Co6NiRh in P-6m2 by DFT-PBE -> maximum atomic magnetic moment μ_max 1.77 Bohr magnetons, saturation magnetisation μ_0M_s 1.46 T, magnitude of the spin polarisation P at the Fermi energy 49 %, energy by which FM order is favored over the best competing order 64 meV per magnetic atom
MoClF2 in Imma, No. 74 by DFT-r2SCAN -> net magnetization 0.00 Bohr magnetons per atom
potassium lithium copper arsenide KLi2Cu3As2 in R-3m, No. 166 by DFT-HSE06 -> calculated smallest valence-to-conduction band separation at the same k-point 0.81 eV
C in Fd-3m by DFT-PBE -> V/N 5.7 Å^3/atom [expt.: volume 5.67 Å³/atom (323 K, diffraction)]
hafnium niobium carbide HfNb2C3 in P-3m1, No. 164 by DFT-PBEsol -> formation energy from the elements -0.76 eV atom⁻¹
rutile iridium oxide by DFT-PBEsol -> V/N 10.6 Å^3/atom [expt.: volume 10.68 Å³/atom (diffraction)]
lanthanum indium aluminum hydride La2InAlH12 in R-3, No. 148, temperature: 300, bands: hse06, carriers: holes, doping: 19 by r2SCAN's bands fitted to HSE06's (with spin-orbit coupling) -> band-gap energy of the bands employed, from HSE06 with spin-orbit coupling (SOC) 2.74 eV
antifluorite sodium telluride, -2.4% biaxial strain in (001), no Poisson relaxation by WC -> calculated minimum vertical band gap 2.205 eV
cesium nickel chloride Cs2NiCl6 in Fm-3m, No. 225 by DFT-HSE06 -> calculated smallest valence-to-conduction band separation at the same k-point 1.90 eV
magnesium nickel manganese fluoride MgNiMnF6 in Cm, No. 8 by DFT-PBE -> theoretical density 3.83 g/cm³, signed distance to the hull of all other phases (positive above) 35 meV/atom, E_coh 4.41 eV atom⁻¹
strontium nitride hydride in R-3m, No. 166 by DFT-HSE06 -> formation energy from the elements -0.61 eV atom⁻¹
calcium metatantalate(100) slab in P4_2/mnm, No. 136, 9.8 Å thick film by DFT-PBE -> calculated minimum vertical band gap 2.967 eV
cadmium zinc selenide CdZnSe2 in P-4m2, No. 115, ε_[001] = -1%, uniaxial by DFT-PBEsol -> C33 75.56 GPa, C44 28.66 GPa, E_strain 0.306 meV/atom, Poisson's ratio ν_H in the Hill approximation 0.344, isotropic aggregate V_P 3.939 km/s, transverse acoustic velocity v_T in polycrystalline form 1.923 km/s
CdCS3 in R-3c, No. 167 by DFT-PBEsol -> softest optical mode frequency at q = 0 (negative if unstable) -64.64 cm⁻¹, average ε_∞ 7.938, orientationally averaged refractive index in the long-wavelength limit 2.817
hexagonal Li3P in P63/mmc, -1% biaxial strain in the (0001) plane by PBEsol+D3 (remark: without LO-TO splitting) -> highest phonon wavenumber at q = 0 (without LO–TO splitting) 520 cm⁻¹
TiNi2Al in Fm-3m by revTPSS -> average DOS within approximately ±0.2 eV of the Fermi level 0.844 states/eV per atom, average electron speed at the Fermi level 2.937 10⁵ m/s
beryllium carbonate in Cmc2_1, No. 36 by DFT-r2SCAN -> net magnetization 0.00 Bohr magnetons per atom
potassium tantalum molybdenum oxide K3Ta2Mo2O12 in P4mm, No. 99 by DFT-r2SCAN -> formation energy from the elements -2.54 eV atom⁻¹
cadmium magnesium selenide CdMgSe2 in P3m1, No. 156 by PET-OMAD-S (machine-learned potential) (remark: without LO-TO splitting) -> highest phonon wavenumber at q = 0 (without LO–TO splitting) 267 cm⁻¹
radium hafnium fluoride RaHfF6 in Fm-3m, No. 225 by DFT-PBEsol -> net magnetization 0.00 Bohr magnetons per atom
palladium bismuth iodide PdBi4I2 in I4/mcm, No. 140 by r2SCAN+rVV10 -> largest principal plasma frequency 4.40 eV, ω_p,max/ω_p,mid 2.4
rock-salt zirconium carbide in Fm-3m, No. 225, (001) in-plane biaxial strain of +0.75% by PET-OMAD-S (machine-learned potential) -> V/N 12.9 Å^3/atom [expt.: unstrained ZrC (Fm-3m): volume 12.98 Å³/atom (298 K, diffraction)]
SrSnGe in P-6m2 by PET-OMat-S (machine-learned potential) -> C11 44.09 GPa, C12 68.83 GPa, C13 18.04 GPa, C33 42.93 GPa, C44 15.46 GPa
Th2PuAl2 in P4/mbm by DFT-PBE -> V/N 27.1 Å^3/atom
mercury zinc selenide HgZn3Se4 in P3m1, No. 156 by GLLB-SC -> harmonic average of the effective mass of holes over crystal directions 0.259 m₀
aluminum arsenide by DFT-r2SCAN -> V/N 22.9 Å^3/atom [expt.: volume 22.67 Å³/atom (diffraction)]
potassium silver niobium oxide K2AgNbO4 in Pmm2, No. 25 by DFT-r2SCAN -> theoretical density 4.41 g/cm³, E_coh 4.86 eV atom⁻¹
antiperovskite potassium auride oxide, (001) in-plane biaxial strain of -1.5% by PBEsol+D3 -> E_strain 2.225 meV/atom, direction-averaged in-plane stress σ_ip (positive for tension) -0.937 GPa
NbNBr2 in P2_1/m, No. 11 by an independent-particle absorption spectrum (r2SCAN+D4, shifted to HSE06's gap) -> E(α = 1 μm⁻¹) 2.61 eV, ε_∞ (IPA) 5.17, spread in the absorption edge across light polarizations 0.55 eV, calculated optical absorption edge minus bandgap 0.34 eV
mercury zinc oxide HgZnO2 in R3m, No. 160 by DFT (LDA) -> V/N 13.7 Å^3/atom
potassium cadmium antimonide K4CdSb2 in R-3m, No. 166 by PBE0@PBE -> calculated band gap 1.96 eV
zinc-blende manganese telluride by DFT-HSE06 -> calculated band gap 2.83 eV [expt.: MnTe (zincblende, F-43m): band gap 3.2 eV (film, s-p bandgap, MBE epilayer, optical reflectance)]